First-principles data

With r2SCAN+rVV10, we obtain for PtWCl6 [P-3] a volume of 22.8 Å^3/atom.
Calculations on GaIn3AlN5 [R3m] (uniaxial [11-20] strain of -2.25%) with DFT-HSE06 yield a volume of 13.5 Å^3/atom.
With DFT-r2SCAN, we obtain for NiCu2 [C2/m] a volume of 11.1 Å^3/atom.
With Stillinger-Weber (force field), we obtain for Cd2ZnSSe2 [Imm2] a volume of 24.9 Å^3/atom.
Calculations on LaBi3S6 [P21/m] with r2SCAN+rVV10 yield a volume of 26.0 Å^3/atom.
With DFT-r2SCAN, we obtain for Ti5Al2Sn [I4/mmm] a volume of 17.1 Å^3/atom.
With DFT-HSE06, we obtain for InGaSb2 [R3m] a volume of 32.0 Å^3/atom.
Calculations on BaLaGa4 [Immm] with DFT-r2SCAN yield a volume of 26.2 Å^3/atom.
Calculations on InTi3N5 [P4/nmm] with DFT-r2SCAN yield a volume of 13.3 Å^3/atom.
With MACE-MPA-0 (machine-learned potential), we obtain for In3AlO6 [P-6m2] (uniaxial [11-20] strain of +0.8%) a volume of 12.7 Å^3/atom.
Calculations on 21R-SiC [R3m] (uniaxial [1-100] strain of -2%) with DFT-PBEsol yield a volume of 10.2 Å^3/atom. Measurements on unstrained SiC (P3m1) find a volume of 10.34 Å³/atom (diffraction).
With r2SCAN+rVV10, we obtain for CoAl2Te4 [P-3m1] a volume of 28.1 Å^3/atom.